Computed values

Q: What does r2SCAN give for scheelite-type MoSrO4?
A: The total magnetic moment per atom is 0.00 μ_B/atom.

Q: What does r2SCAN+U give for MoOsLiO6 [P42nm, tetragonal]?
A: The theoretical density is 6.63 g cm⁻³ and the decomposition energy ΔEd (compound minus competing phases) is 47 meV atom⁻¹.

Task: estimate the r2SCAN+U result for CrLuO3 [R3c, rhombohedral].
Answer: formation energy from the elements -3.13 eV atom⁻¹

Task: estimate the PET-OMat-S (machine-learned potential) result for MnFe6Co [P4/mmm] (P4/mmm order with 0% unlike pairs).
Answer: mean atomic volume 11.3 Å3/atom

Q: What does r2SCAN+rVV10 give for Ag3CsS2 [C2/m, monoclinic]?
A: The calculated EP at the smallest direct gap is 0.69 eV.

Q: What does PBE give for Li3Sb [Fm-3m] (+1% uniaxial strain along [111])?
A: The calculated Eg^dir is 2.251 eV.
Measurements on Li3Sb (Fm-3m) find a smallest direct gap of 3.1 eV (film, optical).

Q: What does r2SCAN, of the electrons alone, at long wavelengths give for TlI5 [P-1, triclinic]?
A: The RI is 2.908 and the optical birefringence is 2.122.

Q: What does r2SCAN+rVV10 give for PbBaO2 [Pbcm, orthorhombic]?
A: The formation energy from the elements is -2.13 eV atom⁻¹.

Task: estimate the PBEsol result for Ga3P2Sb [I-4m2] (remark: without LO-TO splitting).
Answer: highest-frequency Γ mode without LO–TO splitting 343 1/cm
In experiments on Ga3P2Sb (alloy, F-43m), the highest zone-centre phonon is 335 cm⁻¹ (film, Raman scattering).

Task: estimate the r2SCAN linear response, Monte Carlo result for Na2MnIrO6 [R3] (transition: Néel).
Answer: T_N (linear response) 214 K

Task: estimate the r2SCAN+rVV10 result for Ga2InLuO6 [P-3m1, trigonal].
Answer: hole conductivity effective mass (directional harmonic mean) 2.056 m₀

Q: What does r2SCAN give for CrLi2H7 [Imm2, orthorhombic]?
A: The formation energy from the elements is -0.12 eV atom⁻¹.

Q: What does r2SCAN, of the electrons alone, at long wavelengths give for ZnBaSiO4 [I-4, tetragonal]?
A: The RI is 1.723 and the optical birefringence is 0.016.

Task: estimate the r2SCAN+U result for RuCrO4 [Cmmm, orthorhombic].
Answer: theoretical density 5.93 g cm⁻³ and DOS at EF 0.34 per eV per atom

Q: What does PET-OMat-S (machine-learned potential) give for In3Lu [Pm-3m, cubic]?
A: The lowest zone-center optical phonon frequency (negative if imaginary) is 80.25 1/cm.

Q: What does PBEsol give for GaN (+1% (0001) biaxial strain)?
A: The low-frequency dielectric constant is 10.7.
As measured, unstrained GaN (wurtzite, P63mc) has a static permittivity of 9.

Q: What does PBE give for La2AlGe [Pmmn]?
A: The total magnetic moment per atom is 0.07 μ_B/atom.

Q: What does PBE give for TiPd3 [Pm-3m, cubic] (cell parameters taken from Pd3Sn) (remark: doubtful)?
A: The density of states within about 0.2 eV of the Fermi energy is 0.436 states/eV per atom.

Q: What does r2SCAN give for NbSiS4 [C2/m]?
A: The planar-surface αs is 69 %, the visible light transmittance of a film 200 nm thick is 6 %, the principal plasma energy ratio ħω_p,mid/ħω_p,max is 0.63, the power reflection coefficient at 555 nm is 16 %, the quasi-static Q_LSPR (−ε1/ε2) at 555 nm is 0.00 and the ΔR between polarizations at 555 nm is 9 points.

Task: estimate the GW (G0W0 from PBE) result for antifluorite Li2Te [Fm-3m, cubic] (uniaxially strained by +2.4% along [111], zero transverse strain).
Answer: calculated energy gap 3.71 eV

Q: What does LDA against the same mixture give for CrBeZn2N4 [I-4, tetragonal] (compare: mixture)?
A: The E(compound) − E(competing-phase mixture) in DFT-LDA is 12 meV atom⁻¹.

Task: estimate the HSE06@PBE result for BaGeO3 [P63mc].
Answer: calculated Eg^dir 5.452 eV

Task: estimate the r2SCAN result for CdAu5 [P3112, trigonal] (non-spin-polarized).
Answer: theoretical density 17.00 g cm⁻³, cohesive energy Ec 3.13 eV atom⁻¹ and DOS at EF 0.269 per eV per atom

Q: What does PBE give for RuRh [P-6m2]?
A: The theoretical density is 12.19 g cm⁻³, the decomposition energy ΔEd (compound minus competing phases) is 26 meV atom⁻¹, the cohesive energy Ec is 6.22 eV atom⁻¹ and the DOS at EF is 1.13 per eV per atom.

Q: What does r2SCAN+D4 give for 1T-PtS2?
A: The minimum vertical separation between the two highest valence bands near the VBM is 0.86 eV, the minimum eigenvalue of the hole effective-mass tensor is 0.78 m₀, the largest principal effective mass of holes is 0.84 m₀ and the energy separation to the next band at the valence band maximum is 0.96 eV.

Task: estimate the r2SCAN+rVV10 result for OsRbCl6 [R-3, rhombohedral].
Answer: theoretical density 3.92 g cm⁻³, decomposition energy ΔEd (compound minus competing phases) 11 meV atom⁻¹ and cohesive energy Ec 3.32 eV atom⁻¹

Q: What does r2SCAN give for KRbGeF6 [F-43m, cubic]?
A: The mean atomic volume is 16.2 Å3/atom.

Task: estimate the r2SCAN+rVV10 result for ZnNaP [R3m, rhombohedral].
Answer: calculated Eg (direct) 1.12 eV

Task: estimate the r2SCAN result for Li2Cd2In [R-3m].
Answer: total magnetic moment per atom 0.00 μ_B/atom

Task: estimate the r2SCAN result for Sr8LaMn [P-3m1].
Answer: max. atomic moment 3.37 Bohr magnetons, spontaneous magnetization 0.02 T, abs(P(EF)) 27 % and energy of the lowest non-ferromagnetic order relative to the ferromagnetic state -197 meV per magnetic atom

Q: What does r2SCAN+rVV10 give for SnHgCs2 [P-62m, hexagonal]?
A: The total magnetic moment per atom is 0.00 μ_B/atom.

Q: What does r2SCAN give for BiPbO2Cl [P4/mmm, tetragonal]?
A: The total magnetic moment per atom is 0.00 μ_B/atom.